Simulation summary

* Mg2ZnMoO6 (magnesium zinc molybdenum oxide) (space group R3, No. 146), CB electrons: r²SCAN + SOC absolute Seebeck coefficient S(T = 600 K) at doping level N = 1e+18 cm⁻³ -817 μV/K, absolute Seebeck coefficient S(T = 600 K) at doping level N = 1e+19 cm⁻³ -619 μV/K, absolute Seebeck coefficient S(T = 600 K) at doping level N = 1e+20 cm⁻³ -420 μV/K, absolute Seebeck coefficient S(T = 600 K) at doping level N = 1e+21 cm⁻³ -222 μV/K
* cuprite-type Ag2O, substitutional lithium on the silver site, in equilibrium with the phases into which the crystal would decompose: r²SCAN with HSE06 band edges defect formation energy at mid-gap 0.47 eV
* Ba3YPd2O9 (barium yttrium palladium oxide) (space group P63/mmc, No. 194): r2SCAN volume magnetization μ_0M 0.053 T, degree of spin polarisation at the Fermi energy -80 %
* Al4B2N2As3P (space group P1, No. 1), at 10 GPa: PET-OMAD-S (machine-learned potential) V/N 13.8 Å³/atom
* Nb8ScCo7Sr16O48 (space group Fm-3m, No. 225): r²SCAN+U net magnetic moment μ 0.00 μB/atom
* intermetallic AgZn2Ga (space group R3m, No. 160): HSE06 formation energy per atom 0.00 eV/atom
* V2CN (space group P63/mmc, No. 194): r2SCAN D_calc 6.02 g cm⁻³, cohesive energy per atom 6.35 eV/atom, DOS(E_F) 0.462 per eV per atom
* Ta2WS6 (tantalum tungsten sulfide) (space group C2/m, No. 12): rev-vdW-DF2 formation energy per atom -1.05 eV/atom
* tetragonal perovskite TiSnO3 (space group P4mm): r²SCAN+U calculated electronic band gap 1.48 eV [experimental value: TiSnO3 (R-3): band gap = 1.82 eV (powder, diffuse reflectance)]
* Zr3Ta2Ge3 (space group P63/mcm): HISS mean density of states in a window of roughly ±0.4 eV centred on E_F 0.409 states/eV per atom
* intermetallic Hf3MnCo8 (space group R3m, No. 160): r2SCAN V/N 13.2 Å³/atom
* La3MgIn2 (space group P4/mmm): r2SCAN real relative permittivity (n² − k²) at 633 nm 0.07, ε″(633 nm) 21